Computed values

crystal & space group & system & theory & remark & volume per atom [Å^3/atom] & experiment \\
\hline
tetragonal YNaTe$_4$O$_{10}$ & P4$_2$/nbc, tetragonal & - & revTPSS & - & 17.1 & volume = 16.82 Å³/atom (298 K, diffraction) \\
BeSe & P-3m1 & - & PET-MAD-S 1.6+D3(BJ) (machine-learned potential) & - & 18.1 & - \\
AgCuSb & P4/nmm & - & optB88-vdW & - & 19.3 & - \\
hexagonal Al$_3$RhSc$_2$ & P6$_3$/mmc, hexagonal & - & r²SCAN & - & 17.1 & - \\
W2STe3 & Pm & - & r2SCAN+D3(BJ) & - & 24.7 & - \\
orthorhombic Al$_3$Ir$_2$Ti & Pmc2$_1$, orthorhombic & - & r²SCAN & - & 15.1 & - \\
triclinic V$_2$Ti$_2$O$_7$ & P$\bar{1}$, triclinic & - & r2SCAN+U & - & 10.5 & - \\
monoclinic AgNiLa$_2$ & P2$_1$/m, monoclinic & - & r²SCAN & - & 25.9 & - \\
orthorhombic Nb$_3$B$_4$ & Immm, orthorhombic & - & r²SCAN & - & 10.5 & volume = 10.97 Å³/atom (diffraction) \\
orthorhombic GaCoFe$_{14}$ & Cmmm, orthorhombic & - & PET-OMat-S (machine-learned potential) & - & 11.6 & - \\
tetragonal AlAgSiSe$_4$ & I$\bar{4}$, tetragonal & - & PET-OMat-S (machine-learned potential) & - & 25.5 & - \\
monoclinic Au$_2$InSb & Pm, monoclinic & -0.75% [010] uniaxial strain & HSEsol+SOC & doubtful: it relaxed to a cell whose proportions differ from the given one's by over 8% & 21.0 & - \\
CuGaSb2 & Pca21 & - & r2SCAN+rVV10 & - & 23.4 & - \\
Ba3CeSn2O9 & P-3m1 & - & r²SCAN & - & 15.2 & - \\
trigonal BeCd$_7$S$_6$Se$_2$ & P3m1, trigonal & - & r²SCAN & - & 24.9 & - \\
monoclinic MnZn$_2$I$_6$ & C2/m, monoclinic & - & r2SCAN+U+rVV10 & - & 35.6 & - \\
rhombohedral InSc$_3$N$_4$ & R$\bar{3}$m, rhombohedral & - & r²SCAN & - & 11.7 & - \\
orthorhombic LiNaK$_2$S$_2$ & Ibam, orthorhombic & - & r²SCAN & - & 23.7 & - \\
cubic Ni$_{20}$V$_3$B$_6$ & Fm$\bar{3}$m, cubic & - & r²SCAN & - & 9.6 & - \\
HgTe0.486S0.514 & F-43m & random alloy & r2SCAN+rVV10 & - & 29.6 & - \\
Sr6S5 & C2/m & - & r2SCAN+rVV10 & - & 29.7 & - \\
trigonal GaZnTi$_4$N$_2$ & P$\bar{3}$m1, trigonal & (2+2) SL & GGA-PBEsol & - & 12.7 & - \\
trigonal Zn$_6$SSe$_5$ & P3m1, trigonal & - & Stillinger-Weber (force field) & - & 22.3 & - \\
cubic SnMn$_3$ & Fm$\bar{3}$m, cubic & - & r²SCAN & - & 16.3 & SnMn3 (P63/mmc): volume = 15.77 Å³/atom (diffraction) \\